CaPo (Fm-3m), holes | r2SCAN + spin-orbit coupling (remark: The undoped crystal's own electrons and holes change the coefficient by 10 μV/K or more up to 10¹⁸ per cm³ at 900 K, and the second set's often at heavier doping and lower temperature too. Those values hang on the gap, and on giving electrons and holes the same relaxation time. r2SCAN usually makes a gap too narrow. HSE06 gives these bands a gap of 1.21 eV) | maximum power factor divided by relaxation time at 300 K: 4.0 ×10¹⁰ W/(m K² s) | maximum power factor divided by relaxation time at 600 K: 11 ×10¹⁰ W/(m K² s) | maximum power factor divided by relaxation time at 900 K: 19 ×10¹⁰ W/(m K² s)
ZnAsF5 (C2/c) | r2SCAN shifted to the HSE06 gap | long-wavelength limit of the optical refractive index n∞: 1.58 | high-frequency dielectric constant ε∞: 2.50 | real part of the complex refractive index at 589 nm: 1.60 | birefringence Δn at long wavelengths: 0.108 | Δn(589 nm): 0.115 | Abbe value: 51
monoclinic Y6SiP2S3 (C2/m, #12) | r2SCAN | volume-normalized absorption cross section of a small nanosphere in water (400–700 nm): 15 μm²/μm³ | volume-normalized absorption cross section of a small nanosphere in water (700–1350 nm): 17 μm²/μm³
orthorhombic Y5P4Te (Immm, #71) | r2SCAN | interband ε2 at 0.5 eV: 16 | interband ε2 at 0.75 eV: 3.9 | interband ε2 at 1 eV: 1.6 | interband ε2 at 1.25 eV: 0.96 | interband ε2 at 1.5 eV: 1.1 | interband ε2 at 2 eV: 6.3
kolbeckite (ScPO4·2H2O) | r2SCAN shifted to the HSE06 gap | direct absorption edge (α = 1 μm⁻¹): 7.18 eV | calculated energy difference ΔE (absorption onset minus band gap): 0.07 eV | direct absorption edge (α = 10 μm⁻¹): 7.29 eV | direct absorption coefficient at 589 nm: 0.00 per μm | theoretical maximum power conversion efficiency of a 0.5 μm thick solar cell from direct absorption: 0.0 %
AgCu (P4/nmm) | r2SCAN | a: 2.821 angstrom | c-axis lattice parameter: 7.225 angstrom | crystal density: 9.901 g/cc | average distance from each atom to its closest neighbor: 2.583 angstrom; vs experiment: AgCu (amorphous): density = 9.75 g/cm³ (metallic glass)
Ca2MgBiN (P4/mmm), electrons | r2SCAN + spin-orbit coupling (remark: The undoped crystal's own electrons and holes change the coefficient by 10 μV/K or more up to 10¹⁹ per cm³ at 300 K, up to 10¹⁹ at 600 K and up to 10²⁰ at 900 K, and the second set's often at heavier doping and lower temperature too. Those values, of which some even have their sign reversed, hang on the overlap, and on giving electrons and holes the same relaxation time. r2SCAN can close a real gap. HSE06 gives these bands no gap) | maximum power factor divided by relaxation time at 300 K: 2.7 ×10¹⁰ W/(m K² s) | maximum power factor divided by relaxation time at 600 K: 10 ×10¹⁰ W/(m K² s) | maximum power factor divided by relaxation time at 900 K: 21 ×10¹⁰ W/(m K² s)
tetragonal HfZr2Ga9 (P4/mmm, #123) | r2SCAN | interband ε2 at 0.5 eV: 58 | interband ε2 at 0.75 eV: 44 | interband ε2 at 1 eV: 37 | interband ε2 at 1.25 eV: 29 | interband ε2 at 1.5 eV: 20 | interband ε2 at 2 eV: 16
rhombohedral copper chromium diselenide (CuCrSe2) (R3m, #160) | HSE12 | mean atomic volume: 19.3 Å^3/atom; vs experiment: volume = 18.89 Å³/atom (diffraction)
Cmcm Zr3AlN (021)/I4/mmm TiGa3 (112) interface | r2SCAN+rVV10 | work of separation (WoS): 3.17 J m-2 | smallest cross-interface atomic separation: 2.51 angstrom | contact potential difference Φ(film) − Φ(substrate): -0.10 eV
orthorhombic dipotassium tritelluride (K2Te3) (Pnma, #62), fluorine replacing tellurium, 4c site (0.24, 0.25, 0.79) | r2SCAN+rVV10 with HSE06 band edges | number of unpaired spins in charge state +1: 0.00 | number of unpaired spins in charge state 0: 1 | number of unpaired spins in charge state -1: 0.00
Pm-3m ScPt3 (100)/Cmc2_1 Bi2GeO5 (100) interface, fit 2 | r2SCAN+rVV10 | smallest cross-interface atomic separation: 2.08 angstrom | interfacial dipole: -0.872 eV
LaScO3/BiLu0.75Y0.25O3 on LaScO3(001) | a dielectric-dependent hybrid + spin-orbit coupling | hole barrier from the first layer into the second layer: -1.072 eV | calculated energy gap of the first layer: 6.168 eV | calculated energy gap of the second layer: 3.561 eV
Ag2SbTe2Se (Cmc21) | r2SCAN+rVV10 | average QTAIM charge of Ag: 0.20 e | average QTAIM charge of Sb: 0.71 e | average QTAIM charge of Te: -0.26 e | average QTAIM charge of Se: -0.58 e
orthorhombic dicalcium germanate (Ca2GeO4) (Pnma, #62) | r2SCAN | binding energy Eb of the Frohlich hole polaron: 458 meV | binding energy Eb of the Frohlich electron polaron: 135 meV
tetragonal SrCaSe2 (P4/nmm, #129), strontium vacancy defect | r2SCAN+rVV10 with HSE06 band edges | number of unpaired spins in charge state -1: 1 | number of unpaired spins in charge state -2: 0.00
(001)-oriented tetragonal HfVGe surface (P4/nmm, #129), 21.6 Å thick film | r2SCAN+SOC | surface energy σ: 2.35 J m-2
rhombohedral Si4BC4P (R3m, #160) | r2SCAN | mean atomic volume: 10.6 Å^3/atom
tetragonal Mg2AgAu4Zn (P4/mmm, #123) | r2SCAN | resistivity temperature coefficient α at 300 K: 0.34 % per K | volume resistivity at 77 K: 1.5 uOhm cm | ρ_wire (8 nm, 300 K, best of three axes): 18 uOhm cm | current-weighted average electron MFP ⟨ℓ⟩ at 300 K: 15 nm | τ_Drude (300 K): 11 fs | κel at 300 K from the Wiedemann–Franz relation: 100 W/mK
trigonal BaSrCu2As2 (P-3m1, #164) | r2SCAN | ρ × λ (worst axis): 829 ×10⁻¹⁶ Ω m²
Cs3MnI5 (I4/mcm) | r2SCAN+U+rVV10 | CBM effective mass: 5.10 m₀
trigonal YbCd(OH)2Br2 (P3m1, #156) | r2SCAN+rVV10 | Yb magnetic moment: 0.17 Bohr magnetons
Ba3Ir(CN)3 (P63/m), electrons | r2SCAN + spin-orbit coupling (remark: The undoped crystal's own electrons and holes change the coefficient by 10 μV/K or more up to 10¹⁸ per cm³ at 600 K and up to 10¹⁹ at 900 K, and the second set's often at heavier doping and lower temperature too. Those values hang on the gap, and on giving electrons and holes the same relaxation time. r2SCAN usually makes a gap too narrow. HSE06 gives these bands a gap of 1.15 eV) | Seebeck coefficient at 300 K and a carrier concentration of 1e+18 cm⁻³: -446 μV K⁻¹ | Seebeck coefficient at 300 K and a carrier concentration of 1e+19 cm⁻³: -253 μV K⁻¹ | Seebeck coefficient at 300 K and a carrier concentration of 1e+20 cm⁻³: -96 μV K⁻¹ | Seebeck coefficient at 300 K and a carrier concentration of 1e+21 cm⁻³: -20 μV K⁻¹
tetragonal Pt5Ag4 (I4/mmm, #139) | r2SCAN | hyperbolic spectral bandwidth Δ(ħω): 0.00 eV | average imaginary part of the interband relative permittivity (800–2500 nm): 58
orthorhombic Y2SiP (Cmcm, #63) | r2SCAN | EFG Vzz (Si): -4.05 ×10²¹ V/m² | EFG asymmetry parameter η at the Si site: 0.21 | EFG Vzz (P): -1.35 ×10²¹ V/m² | EFG asymmetry parameter η at the P site: 0.39
rhombohedral Sc3Ga2N5 (R-3m, #166) | r2SCAN | mean atomic volume: 10.6 Å^3/atom
monoclinic LiAgP2 (Cc, #9) | LDA | calculated electronic band gap: 0.00 eV
wurtzite cadmium(II) sulfide (P6_3mc, #186), (10-10) biaxial strain, ε = -1% | MACE-MPA-0 (machine-learned potential) | mean atomic volume: 26.1 Å^3/atom; vs experiment: unstrained CdS (P63mc): volume = 25.12 Å³/atom (diffraction)
monoclinic NiSe4 (P2_1/c, #14) | r2SCAN+rVV10 | Ni 3d contribution to N(EF) in states per eV per Ni atom: 0.41 | Se 4p contribution to N(EF) in states per eV per Se atom: 0.50
BaCdB2O5 (C2) | r2SCAN+D3(BJ) | CBM effective mass: 0.55 m₀
monoclinic Hf(AsO4)F (C2/m, #12), evaluated at temperature T = 600 K | r2SCAN | median heat-carrier MFP: 12 nm | median group speed of heat-conducting phonon modes: 3.0 km s⁻¹ | median lifetime of heat-carrying phonons: 3.5 ps
monoclinic SrCa2Ni (C2/m, #12) | r2SCAN | ΔHf: -0.01 eV per atom